Calculated properties

1. rhombohedral Y₃InO₆ (space group R3̄): HSE06 calculated E_g^dir 5.37 eV, calculated E_g (with SOC) 5.19 eV; vs measured: Y1.5In0.5O3 (alloy, Ia-3): band gap 4.7 eV (film, UV-vis transmission)
2. triclinic HfScAu₈Zn₂ (space group P1̄): optPBE-vdW mean atomic volume 18.2 A^3/atom
3. Sr3Ta2O8 (space group C2/c): r²SCAN highest polar LO phonon frequency 777 1/cm
4. (Fe₀.₈₇₅Ga₀.₁₂₅)₂O₃ (space group R3̄c), chemically disordered alloy: HSE06 calculated band gap 3.40 eV